Computed values

* SnPt<sub>2</sub>TiCa in I-4m2, tetragonal, fixed CaTiPt<sub>2</sub>Al cell: HSE06 lowest ω<sub>opt</sub>(Γ) (< 0 if imaginary) 82.88 cm⁻¹
* RuNb<sub>2</sub> in I4/mcm, tetragonal, fixed Nb<sub>2</sub>Fe cell: PBEsol lowest ω<sub>opt</sub>(Γ) (< 0 if imaginary) 67.48 cm⁻¹
* antiperovskite TlSc<sub>3</sub>C: rev-vdW-DF2 lowest ω<sub>opt</sub>(Γ) (< 0 if imaginary) 118.9 cm⁻¹
* 2H-CuAlO2 in P63/mmc, -1.2% biaxial strain in the (11-20) plane: PBEsol lowest ω<sub>opt</sub>(Γ) (< 0 if imaginary) 67.75 cm⁻¹, average high-frequency dielectric constant 5.742, directionally averaged long-wavelength refractive index 2.396; vs observed: unstrained CuAlO2 (R-3m): electronic permittivity 3.6 (single crystal, along c, refractive index from interference fringes)
* TiNb<sub>2</sub>SiC<sub>4</sub> in P3m1, trigonal, +2.4% strain applied along the [11-20] axis: r²SCAN lowest ω<sub>opt</sub>(Γ) (< 0 if imaginary) 91.80 cm⁻¹
* NbTi<sub>3</sub>C<sub>2</sub>N<sub>2</sub> in Cmmm, orthorhombic: PBEsol lowest ω<sub>opt</sub>(Γ) (< 0 if imaginary) 138.3 cm⁻¹, EPC constant λ 0.614, 300 K electron mean free path 4.835 nm
* PdAgCu in P3m1: EAM (force field) lowest ω<sub>opt</sub>(Γ) (< 0 if imaginary) 66.20 cm⁻¹
* AuAg<sub>2</sub>Pd<sub>6</sub>Mg<sub>3</sub> in C2/m, monoclinic, (001) biaxial strain, ε = -0.8%: SevenNet-l3i5 (machine-learned potential) lowest ω<sub>opt</sub>(Γ) (< 0 if imaginary) 57.59 cm⁻¹
* BAlAs<sub>2</sub> in Pmm2, orthorhombic, (001) biaxial strain, ε = -3%: r²SCAN lowest ω<sub>opt</sub>(Γ) (< 0 if imaginary) 68.70 cm⁻¹
* WTaN<sub>2</sub> in P-6m2, hexagonal, (0001) biaxial strain, ε = -1.2%: PBEsol lowest ω<sub>opt</sub>(Γ) (< 0 if imaginary) 134.0 cm⁻¹
* AgPt<sub>2</sub>Hf in I4/mmm, tetragonal: HSEsol lowest ω<sub>opt</sub>(Γ) (< 0 if imaginary) 121.9 cm⁻¹
* AlLa<sub>2</sub>Mg in Fm-3m, cubic, fixed MgY<sub>2</sub>Al cell: SG4 lowest ω<sub>opt</sub>(Γ) (< 0 if imaginary) 144.5 cm⁻¹
* MoW<sub>3</sub>S<sub>3</sub>Se<sub>5</sub> in P3m1, trigonal: rVV10 lowest ω<sub>opt</sub>(Γ) (< 0 if imaginary) 15.45 cm⁻¹
* antifluorite Mg<sub>2</sub>C, (001) biaxial strain, ε = +3%: r²SCAN lowest ω<sub>opt</sub>(Γ) (< 0 if imaginary) 341.8 cm⁻¹, average high-frequency dielectric constant 8.265, directionally averaged long-wavelength refractive index 2.875
* Cu<sub>3</sub>Ir<sub>4</sub> in R3, rhombohedral: HSE06 lowest ω<sub>opt</sub>(Γ) (< 0 if imaginary) 103.0 cm⁻¹
* stannite-type SnCdCu<sub>2</sub>Te<sub>4</sub>: PBEsol lowest ω<sub>opt</sub>(Γ) (< 0 if imaginary) 41.69 cm⁻¹, isotropic average of the lattice thermal conductivity tensor at room temperature 5.622 W/mK, lattice thermal conductivity perpendicular to the c axis at room temperature 5.941 W/mK, lattice thermal conductivity parallel to c (300 K) 4.983 W/mK, average lattice thermal conductivity of the isotopically pure crystal at room temperature 5.706 W/mK
* ZrGe2 in P6222: PBEsol lowest ω<sub>opt</sub>(Γ) (< 0 if imaginary) 95.52 cm⁻¹
* B<sub>2</sub>CSe in I-42d, tetragonal, pressurized to 5 GPa: PBEsol lowest ω<sub>opt</sub>(Γ) (< 0 if imaginary) 243.2 cm⁻¹
* Zn<sub>2</sub>RuLa<sub>3</sub> in P4/mmm, tetragonal, (001) biaxial strain, ε = -0.8%: HSE06 lowest ω<sub>opt</sub>(Γ) (< 0 if imaginary) 50.56 cm⁻¹
* Co<sub>2</sub>SrO<sub>3</sub> in Cmmm, orthorhombic: CHGNet 0.3.0 (machine-learned potential) (remark: doubtful: it relaxed to a cell whose proportions differ from the given one's by over 8%) lowest ω<sub>opt</sub>(Γ) (< 0 if imaginary) 76.60 cm⁻¹
* Al<sub>4</sub>As<sub>3</sub>Sb in R3m, rhombohedral: r²SCAN lowest ω<sub>opt</sub>(Γ) (< 0 if imaginary) 52.06 cm⁻¹
* AlFeCo<sub>2</sub> in Fm-3m, cubic, -1.2% strain applied along the [001] axis: PBEsol lowest ω<sub>opt</sub>(Γ) (< 0 if imaginary) 249.0 cm⁻¹
* AlGa<sub>7</sub>As<sub>7</sub>Sb in R3m, rhombohedral: r²SCAN lowest ω<sub>opt</sub>(Γ) (< 0 if imaginary) 30.36 cm⁻¹, isotropic average of the lattice thermal conductivity tensor at room temperature 24.53 W/mK, lattice thermal conductivity perpendicular to the c axis at room temperature 28.89 W/mK, lattice thermal conductivity parallel to c (300 K) 15.82 W/mK, average lattice thermal conductivity of the isotopically pure crystal at room temperature 25.03 W/mK
* SnGeSi<sub>2</sub>O<sub>8</sub> in P2/m, monoclinic: PBEsol lowest ω<sub>opt</sub>(Γ) (< 0 if imaginary) 151.0 cm⁻¹, average high-frequency dielectric constant 4.052, isotropic average of the lattice thermal conductivity tensor at room temperature 29.96 W/mK, average lattice thermal conductivity of the isotopically pure crystal at room temperature 31.09 W/mK, directionally averaged long-wavelength refractive index 2.013
* Ni<sub>3</sub>Pt in R-3m, rhombohedral, +4.5% [1-100]/[0001] shear strain: PBEsol lowest ω<sub>opt</sub>(Γ) (< 0 if imaginary) 67.10 cm⁻¹
* CuInAl3GaO8 in R3m: SevenNet-0 (machine-learned potential) lowest ω<sub>opt</sub>(Γ) (< 0 if imaginary) 96.66 cm⁻¹
* In4NAs2Bi in I-4: r²SCAN lowest ω<sub>opt</sub>(Γ) (< 0 if imaginary) 44.44 cm⁻¹
* In2Ga2AsP3 in R3m, at 1 GPa: SevenNet-0 (machine-learned potential) lowest ω<sub>opt</sub>(Γ) (< 0 if imaginary) 20.77 cm⁻¹
* NS in P2<sub>1</sub>/c, monoclinic, pressurized to 3 GPa: r2SCAN+D3(BJ) (remark: doubtful: a label or description may not fit the structure that was computed) lowest ω<sub>opt</sub>(Γ) (< 0 if imaginary) 115.7 cm⁻¹
* CuHfGe in P6<sub>3</sub>mc, hexagonal, fixed HfCuSn cell: r²SCAN lowest ω<sub>opt</sub>(Γ) (< 0 if imaginary) 79.43 cm⁻¹
* Sc<sub>4</sub>PSe<sub>3</sub> in Pm-3m, cubic, (111) biaxial strain, ε = -2%: HSE06 lowest ω<sub>opt</sub>(Γ) (< 0 if imaginary) 79.44 cm⁻¹
* Ca<sub>4</sub>As<sub>2</sub>BrI in R-3m, rhombohedral: PBEsol lowest ω<sub>opt</sub>(Γ) (< 0 if imaginary) 44.12 cm⁻¹, average high-frequency dielectric constant 6.408, directionally averaged long-wavelength refractive index 2.531, optical anisotropy Δn (n<sub>e</sub> − n<sub>o</sub>) -0.167